DFT results

Within PBEsol+DMFT, RuPt<sub>2</sub>AgCu<sub>4</sub> intermetallic (space group R-3m) (+1.5% equibiaxial strain in (11-20)) is found to have an electronic specific heat coefficient C<sub>el</sub>/T of 31.440 mJ/(mol K²).
Within PBEsol+DMFT, L12 TiCo<sub>3</sub> is found to have an electronic specific heat coefficient C<sub>el</sub>/T of 22.636 mJ/(mol K²).
Within PBEsol+DMFT, L12 Ni3Sn (space group Pm-3m) is found to have an electronic specific heat coefficient C<sub>el</sub>/T of 9.176 mJ/(mol K²). As measured, Ni3Sn (P63/mmc) has a Sommerfeld coefficient of 9 mJ/(mol K²) (from the heat capacity, on a polycrystal).
V5RuSi2 (space group P-4m2) was studied in DFT-r2SCAN, where its formation energy relative to the convex hull equals 0.0 meV per atom, its crystal binding energy relative to isolated atoms equals 5.51 eV per atom, its DOS at the Fermi level equals 0.48 per eV per atom, its bare electronic specific heat coefficient γ equals 9.12 mJ/(mol K²) and its ρ equals 6.74 g/cm^3.